First-principles data

r2SCAN meta-GGA predicts that FeGa3Zr2 [No. 194] has an energy above hull of 57 meV/atom, a cohesive energy of 4.61 eV/atom, a states at Fermi level of 0.50 per eV per atom, an unenhanced Sommerfeld coefficient of 7.14 mJ/(mol K²) and a density of 7.52 g/cm³.
r2SCAN+rVV10 gives MnPt3Se8 [No. 166] a vibrational entropy (50 K) of 48 J/(mol K), a vibrational entropy (100 K) of 142 J/(mol K), a vibrational entropy (200 K) of 302 J/(mol K), a vibrational entropy (298 K) of 412 J/(mol K), a vibrational entropy (600 K) of 614 J/(mol K) and a vibrational entropy (1000 K) of 766 J/(mol K).
r2SCAN meta-GGA predicts that Al2La2Zn15 [No. 166] has an energy above hull of 15 meV/atom, a cohesive energy of 2.26 eV/atom, a states at Fermi level of 0.20 per eV per atom, an unenhanced Sommerfeld coefficient of 8.7 mJ/(mol K²) and a density of 6.99 g/cm³.
PBEsol+DMFT predicts that Au5Mo [No. 189] (-1% biaxial strain in the (0001) plane) has an electronic heat capacity coefficient γ of 28.794 mJ/(mol K²).
r2SCAN meta-GGA gives Co5Ni6Ir [Immm] an energy above hull of 15 meV/atom, a cohesive energy of 4.90 eV/atom, a states at Fermi level of 0.63 per eV per atom, an unenhanced Sommerfeld coefficient of 17.9 mJ/(mol K²), a density of 10.52 g/cm³ and a formation energy with spin-orbit coupling of -0.010 eV/atom.
When Si2Ti (Fddd) is measured, the Sommerfeld coefficient is 3.36 mJ/(mol K²) (from 1.6 to 22 K, from the heat capacity, on a single crystal). r2SCAN+DMFT at 600 K with a fixed double counting gives C49-Si2Ti a magnetic ions' share of the states at the poorer edge of the gap by DMFT, taken as 0 if there is no gap or a wide band sets it of 0.00 % and an electronic heat capacity coefficient by DMFT of 1.74 mJ/(mol K²).
r2SCAN meta-GGA predicts that HgTb [No. 221] (remark: 4f levels left out) has an energy above hull of 0.0 meV/atom, a states at Fermi level of 0.81 per eV per atom, an unenhanced Sommerfeld coefficient of 3.82 mJ/(mol K²), a density of 11.72 g/cm³ and a formation energy with spin-orbit coupling of -0.617 eV/atom.
r2SCAN meta-GGA gives CoSY2 [No. 63] an energy above hull of 0.0 meV/atom, a cohesive energy of 5.18 eV/atom, a states at Fermi level of 0.30 per eV per atom, an unenhanced Sommerfeld coefficient of 2.88 mJ/(mol K²) and a density of 5.22 g/cm³.
PBEsol+DMFT predicts that Ge6TaTi2 (0 0 1) [No. 21] (6.7 Å film) has an electronic heat capacity coefficient γ of 20.484 mJ/(mol K²).
r2SCAN meta-GGA gives AsCu2PSr2 [No. 187] an energy above hull of 7 meV/atom, a cohesive energy of 3.88 eV/atom, a states at Fermi level of 0.03 per eV per atom, an unenhanced Sommerfeld coefficient of 0.48 mJ/(mol K²) and a density of 5.25 g/cm³.
PBEsol+DMFT predicts that TiIr5P [P4/mmm] has an electronic heat capacity coefficient γ of 8.029 mJ/(mol K²).
r2SCAN meta-GGA predicts that CHf4N3 [No. 166] has an energy above hull of 23 meV/atom, a cohesive energy of 7.65 eV/atom, a states at Fermi level of 0.26 per eV per atom, an unenhanced Sommerfeld coefficient of 4.96 mJ/(mol K²), a density of 13.48 g/cm³ and a formation energy with spin-orbit coupling of -1.715 eV/atom.